DFT (PBEsol) predicts that rock-salt InN [Fm-3m] has a mean linear thermal expansion coefficient at 300 K of 11.24 10⁻⁶/K, a mean Grüneisen parameter at 300 K of 2.149, a heat capacity at constant pressure at 300 K of 43.46 J/(mol K) and an entropy at 298.15 K of 48.22 J/(mol K). When InN (hexagonal, P63mc) is measured, the standard entropy is 43.5 J/(mol K) (298 K). When InN (wurtzite, P63mc) is measured, the linear thermal expansion coefficient is 3.8 10⁻⁶/K (298 K) and the heat capacity is 41.8 J/(mol K) (300 K).
DFT (PBEsol) gives rock-salt ScAs [Fm3̄m] (at 10 GPa) a mean linear thermal expansion coefficient at 300 K of 7.031 10⁻⁶/K, a mean Grüneisen parameter at 300 K of 1.327, a heat capacity at constant pressure at 300 K of 45.84 J/(mol K) and an entropy at 298.15 K of 53.52 J/(mol K).
DFT (PBEsol) gives villiaumite (NaF) a mean linear thermal expansion coefficient at 300 K of 32.20 10⁻⁶/K, a mean Grüneisen parameter at 300 K of 1.573, a heat capacity at constant pressure at 300 K of 47.32 J/(mol K) and an entropy at 298.15 K of 51.74 J/(mol K). As measured, it has a linear thermal expansion coefficient of 33.5 10⁻⁶/K (cubic, single crystal), a Grüneisen parameter of 1.503 (rock salt, 300 K, from expansion, bulk modulus, heat capacity), a heat capacity of 46.8 J/(mol K) (298 K) and a standard entropy of 51.46 J/(mol K) (298.15 K).
PET-OMAD-S (machine-learned potential) predicts that rock-salt ZrN [Fm3̄m] has a mean linear thermal expansion coefficient at 300 K of 6.803 10⁻⁶/K, a mean Grüneisen parameter at 300 K of 1.769, a heat capacity at constant pressure at 300 K of 39.70 J/(mol K) and an entropy at 298.15 K of 38.62 J/(mol K). As measured, it has a linear thermal expansion coefficient of 7.2 10⁻⁶/K (B1 (NaCl)), a heat capacity of 40.38 J/(mol K) (NaCl type, 298.16 K) and a standard entropy of 9.29 cal/(mol K) (S(298.15 K) - S(0 K)).
DFT (PBEsol) gives Ir a mean linear thermal expansion coefficient at 300 K of 6.121 10⁻⁶/K, a mean Grüneisen parameter at 300 K of 2.475, a heat capacity at constant pressure at 300 K of 24.86 J/(mol K) and an entropy at 298.15 K of 35.20 J/(mol K). Experimentally, Ir (Fm-3m) has a linear thermal expansion coefficient of 6.6 10⁻⁶/K (fcc, 293 K), a Grüneisen parameter of 1.97, a heat capacity of 25.8 J/(mol K) (293 K, listed as c_v) and a standard entropy of 8.48 cal/(mol K) (fcc, 298 K).
DFT (PBEsol) predicts that BaAlGeH [P3m1] has a mean linear thermal expansion coefficient at 300 K of 12.56 10⁻⁶/K, a mean Grüneisen parameter at 300 K of 1.182, a heat capacity at constant pressure at 300 K of 76.56 J/(mol K) and an entropy at 298.15 K of 108.48 J/(mol K).
PET-OMAD-S (machine-learned potential) gives Rb3KCl4 [Pm-3m] a mean linear thermal expansion coefficient at 300 K of 39.16 10⁻⁶/K, a mean Grüneisen parameter at 300 K of 1.643, a heat capacity at constant pressure at 300 K of 207.20 J/(mol K) and an entropy at 298.15 K of 374.96 J/(mol K).
DFT (PBEsol) gives rock-salt RbI [Fm3̄m] a mean linear thermal expansion coefficient at 300 K of 41.22 10⁻⁶/K, a mean Grüneisen parameter at 300 K of 1.615, a heat capacity at constant pressure at 300 K of 52.52 J/(mol K) and an entropy at 298.15 K of 118.20 J/(mol K). Measurements on RbI (Fm-3m) find a linear thermal expansion coefficient of 39.2 10⁻⁶/K (283 K), a Grüneisen parameter of 1.51 (NaCl structure, 298 K, thermodynamic), a heat capacity of 12.5 cal/(mol K) (298 K) and a standard entropy of 118 J/(mol K) (cubic, 298 K).
DFT (PBEsol) gives AlGa₃P₄ [P4̄3m] a mean linear thermal expansion coefficient at 300 K of 4.413 10⁻⁶/K, a mean Grüneisen parameter at 300 K of 0.641, a heat capacity at constant pressure at 300 K of 172.56 J/(mol K) and an entropy at 298.15 K of 200.00 J/(mol K).
PET-OMAD-S (machine-learned potential) gives Al₃BN₄ [P4̄3m] a mean linear thermal expansion coefficient at 300 K of 3.446 10⁻⁶/K, a mean Grüneisen parameter at 300 K of 0.905, a heat capacity at constant pressure at 300 K of 114.48 J/(mol K) and an entropy at 298.15 K of 70.792 J/(mol K).
PET-OMAD-S (machine-learned potential) gives W a mean linear thermal expansion coefficient at 300 K of 5.202 10⁻⁶/K, a mean Grüneisen parameter at 300 K of 1.828, a heat capacity at constant pressure at 300 K of 24.00 J/(mol K) and an entropy at 298.15 K of 33.84 J/(mol K). As measured, W (Im-3m) has a linear thermal expansion coefficient of 4.4 10⁻⁶/K (bcc), a Grüneisen parameter of 1.62 (derived from expansion, compressibility and heat capacity), a heat capacity of 23.9 J/(mol K) (298 K) and a standard entropy of 32.6 J/(mol K) (298.15 K, evaluated compilation).
DFT (PBEsol) predicts that rock-salt RbF has a mean linear thermal expansion coefficient at 300 K of 34.85 10⁻⁶/K, a mean Grüneisen parameter at 300 K of 1.669, a heat capacity at constant pressure at 300 K of 50.64 J/(mol K) and an entropy at 298.15 K of 80.98 J/(mol K). Experiment gives it a linear thermal expansion coefficient of 27 10⁻⁶/K (rock-salt), a Grüneisen parameter of 1.37 (NaCl structure, 298 K, thermal expansion data), a heat capacity of 50.5 J/(mol K) (298 K) and a standard entropy of 77.7 J/(mol K) (298 K).
DFT (PBEsol) predicts that Nb [Im-3m] (at 2 GPa) has a mean linear thermal expansion coefficient at 300 K of 7.028 10⁻⁶/K, a mean Grüneisen parameter at 300 K of 1.676, a heat capacity at constant pressure at 300 K of 25.02 J/(mol K) and an entropy at 298.15 K of 35.10 J/(mol K). Measurements on Nb (Im-3m) at ambient pressure find a Grüneisen parameter of 1.68 (at normal volume (V/V0 = 1)) and a heat capacity of 24.6 J/(mol K) (298.15 K, evaluated compilation). Measurements on Nb (bcc, Im-3m) at ambient pressure find a linear thermal expansion coefficient of 7.2 10⁻⁶/K (273 to 373 K) and a standard entropy of 36.4 J/(mol K) (298.15 K).
PET-OMAD-S (machine-learned potential) predicts that Sr₂TeS [P4/mmm] has a mean linear thermal expansion coefficient at 300 K of 19.20 10⁻⁶/K, a mean Grüneisen parameter at 300 K of 1.993, a heat capacity at constant pressure at 300 K of 100.20 J/(mol K) and an entropy at 298.15 K of 168.88 J/(mol K).
PET-OMAD-S (machine-learned potential) gives Nowotny–Juza LiZnAs a mean linear thermal expansion coefficient at 300 K of 17.31 10⁻⁶/K, a mean Grüneisen parameter at 300 K of 1.361, a heat capacity at constant pressure at 300 K of 69.45 J/(mol K) and an entropy at 298.15 K of 90.12 J/(mol K).
DFT (PBEsol) gives antiperovskite Sr₃NSb a mean linear thermal expansion coefficient at 300 K of 12.99 10⁻⁶/K, a mean Grüneisen parameter at 300 K of 1.362, a heat capacity at constant pressure at 300 K of 119.60 J/(mol K) and an entropy at 298.15 K of 196.15 J/(mol K).
DFT (PBEsol) predicts that B2 TiRu [Pm3̄m] has a mean linear thermal expansion coefficient at 300 K of 6.397 10⁻⁶/K, a mean Grüneisen parameter at 300 K of 1.673, a heat capacity at constant pressure at 300 K of 46.14 J/(mol K) and an entropy at 298.15 K of 52.34 J/(mol K).
PET-OMAD-S (machine-learned potential) gives Hf₃ZrN₄ [Pm3̄m] a mean linear thermal expansion coefficient at 300 K of 5.855 10⁻⁶/K, a mean Grüneisen parameter at 300 K of 1.631, a heat capacity at constant pressure at 300 K of 157.92 J/(mol K) and an entropy at 298.15 K of 172.16 J/(mol K).
DFT (PBEsol) predicts that NbC [P63/mmc] has a mean linear thermal expansion coefficient at 300 K of 5.377 10⁻⁶/K, a thermal expansion coefficient across the c axis at 300 K of 4.838 10⁻⁶/K, a thermal expansion coefficient along the c axis at 300 K of 6.455 10⁻⁶/K, a mean Grüneisen parameter at 300 K of 1.803, a heat capacity at constant pressure at 300 K of 37.66 J/(mol K) and an entropy at 298.15 K of 35.06 J/(mol K). In the lab, NbC (Fm-3m) shows a linear thermal expansion coefficient of 6.65 10⁻⁶/K (293 to 1373 K), a heat capacity of 8.92 cal/(mol K) (298 K) and a standard entropy of 35.4 J/(mol K) (298 K). In the lab, NbC (face-centred cubic, Fm-3m) shows a linear thermal expansion coefficient of 6.65 10⁻⁶/K.
PET-OMAD-S (machine-learned potential) gives GaP a mean linear thermal expansion coefficient at 300 K of 4.827 10⁻⁶/K, a mean Grüneisen parameter at 300 K of 0.628, a heat capacity at constant pressure at 300 K of 44.02 J/(mol K) and an entropy at 298.15 K of 54.08 J/(mol K). Experiment gives it a linear thermal expansion coefficient of 4.7 10⁻⁶/K (298 K), a Grüneisen parameter of 0.76 (high-temperature value, thermal expansion), a heat capacity of 43.8 J/(mol K) (298 K) and a standard entropy of 12.5 cal/(mol K) (298 K).
PET-OMAD-S (machine-learned potential) predicts that Na₃Li [Fm3̄m] (remark: doubtful) has a mean linear thermal expansion coefficient at 300 K of 56.21 10⁻⁶/K, a mean Grüneisen parameter at 300 K of 1.216, a heat capacity at constant pressure at 300 K of 103.08 J/(mol K) and an entropy at 298.15 K of 176.56 J/(mol K).
DFT (PBE) predicts that monteponite (CdO) has a mean linear thermal expansion coefficient at 300 K of 14.82 10⁻⁶/K, a mean Grüneisen parameter at 300 K of 2.053, a heat capacity at constant pressure at 300 K of 46.52 J/(mol K) and an entropy at 298.15 K of 59.86 J/(mol K). As measured, it has a linear thermal expansion coefficient of 14.33 10⁻⁶/K (305 to 1005 K), a heat capacity of 43.4 J/(mol K) (rock-salt) and a standard entropy of 54.8 J/(mol K) (monteponite, 298.15 K).
DFT (PBEsol) predicts that LuZr₂B₆ [R3̄m] has a mean linear thermal expansion coefficient at 300 K of 5.031 10⁻⁶/K, a mean Grüneisen parameter at 300 K of 1.304, a heat capacity at constant pressure at 300 K of 149.31 J/(mol K) and an entropy at 298.15 K of 118.17 J/(mol K).
PET-OMAD-S (machine-learned potential) predicts that AlGaF6 [R-3] has a mean linear thermal expansion coefficient at 300 K of 22.75 10⁻⁶/K, a thermal expansion coefficient across the c axis at 300 K of 35.12 10⁻⁶/K, a thermal expansion coefficient along the c axis at 300 K of -1.984 10⁻⁶/K, a mean Grüneisen parameter at 300 K of 0.768, a heat capacity at constant pressure at 300 K of 160.16 J/(mol K) and an entropy at 298.15 K of 157.04 J/(mol K).